CsRbSn2O3 (No. 166), (10-10)-plane biaxial strain: -1.6% | GGA-PBEsol | cell volume per atom 23.8 Å3/atom
Cu2Ga2Te3Se (No. 5) | r²SCAN with spin–orbit coupling (remark: The undoped crystal's own electrons and holes change the coefficient by 10 μV/K or more up to 10¹⁹ per cm³ at 900 K, and the second set's often at heavier doping and lower temperature too. Those values hang on the gap, and on giving electrons and holes the same relaxation time. r2SCAN usually makes a gap too narrow. HSE06 gives these bands a gap of 1.19 eV) | intrinsic S at room temperature -680 μV/K | intrinsic S at 600 K -331 μV/K | intrinsic S at 900 K -213 μV/K
C20H8O2 (P21/c) | rVV10 (remark: doubtful) | electron effective mass m* 4.09 m_0
Ta(110) bonded to polar orthorhombic hafnia-structured HfO2(210) | r²SCAN+rVV10 (remark: this method failed a lab check: a work of adhesion's change between two substrates) | W_sep 1.88 J m-2 | metal–substrate work of adhesion Wa (not exceeding 2σ_metal) 1.88 J m-2 | Young contact angle θY 110 °
Sr2Mn3O8 (No. 12), at T = 600 K | r²SCAN+U | median mean free path of heat carriers 30 nm | thermal-conductivity-weighted median phonon group velocity 3.4 km/s | thermal-conductivity-weighted median phonon lifetime 6.9 ps
Ba3PS (No. 11) | r²SCAN+rVV10 | K/G 1.98 | compressional wave velocity 3.15 km/s | vt 1.73 km/s | Debye sound velocity vD 1.93 km/s | Debye temperature (ΘD) 167 K | amorphous limit of the lattice thermal conductivity 0.31 W/(m K)
Mg2Te13 (No. 5) | r²SCAN+rVV10 | calculated minimum direct band gap 0.83 eV
In4GaP4Sb (No. 44), (010) face, 8.4 Å slab | HSE | conduction band minimum below the vacuum level 3.77 eV
Ge4C (No. 160), (0001)-plane biaxial strain: +3% | r²SCAN+SOC | cell volume per atom 19.3 Å3/atom
Nb2O5 (C2/m), +1.6% uniaxial strain along [100] | r²SCAN+rVV10 (remark: doubtful: it relaxed to a cell whose proportions differ from the given one's by over 8%) | cell volume per atom 16.8 Å3/atom; vs lab value: unstrained Nb2O5 (C2/m): volume = 14.64 Å³/atom (diffraction)
LaAu2In2 (No. 139), (101) face, half a plane of La termination above In | r²SCAN | directionally averaged tensile surface stress 0.4 N/m
HfZrPd2Cu2Ga2 (No. 115) | r²SCAN | wavelength of the reflectance dip 390 nm | reflectivity at the dip wavelength 38 %
Zr6BBi2 (No. 189) | r²SCAN | resistivity × MFP, worst axis 115 ×10⁻¹⁶ Ω m²
TmPtP (P-6m2) | r²SCAN | shear modulus μ 50.1 GPa | Young's modulus (Y) 135 GPa | Poisson ratio (ν) 0.34 | crystallographic density Dx 11.9 g/cm3 | K 134 GPa | elastic anisotropy index Aᵁ 0.50
La4Sb2PTe (P2/m) | r²SCAN+rVV10 | volume-normalized absorption cross section of a small nanosphere in water (400–700 nm) 11 μm²/μm³ | volume-normalized absorption cross section of a small nanosphere in water (700–1350 nm) 3.9 μm²/μm³
Cu10Hg3Zn2Sn5S20 (No. 5), (001) face, half a plane of Hg termination above S, Cu, S, Sn and S and, on the other side, half a plane of Hg termination above S, Cu, S, Sn, S, Cu, S, Hg, S, Cu, S, Sn and S | r²SCAN | mean surface energy γ 0.44 J m-2 | average isotropic surface stress (positive = tensile) 0.0 N/m
AuSn4(001)/CaPtO3(011) stack | r²SCAN+rVV10 | shortest interatomic distance across the interface 2.10 Å | interfacial dipole energy -0.94 eV
Ca3Al2O6 (No. 139), O interstitial (O_i), optimal growth conditions for forming the defect | r²SCAN with HSE06 band edges (remark: further charges may be stable) | defect formation energy at mid-gap -1.53 eV
Sr2Mn3Bi2O2 (No. 139), antiferromagnetic order between adjacent (100) planes | SOGGA11 | density of electronic states g(E) within roughly 0.4 eV on either side of the Fermi level 0.481 states/eV per atom | maximum local spin moment 4.027 Bohr magnetons
defect chalcopyrite ZnGa2S4 (I-4) | G0W0 from r²SCAN (with r²SCAN's spin-orbit coupling added) | calculated minimum direct band gap (G0W0+SOC) 3.90 eV | calculated difference between the direct and fundamental band gaps (G0W0+SOC) 0.00 eV
CoAl4 (No. 166) | GGA-PBEsol | transverse wave speed cT in a polycrystalline solid 3.737 km/s | elastic Debye temperature θD 508.8 K
ZnO (F-43m), Cu on Zn's site, in the growth that favours it most | r²SCAN with HSE06 band edges | defect formation energy at mid-gap 0.85 eV
NpO2(IO3)2 (No. 14) | r²SCAN+rVV10 | average QTAIM charge of Np 2.94 e | average QTAIM charge of I 2.77 e | average QTAIM charge of O -1.06 e
Cd2Hg2S3Se (No. 6), (010)-plane biaxial strain: -1.5% | LDA | calculated minimum direct energy gap 0.280 eV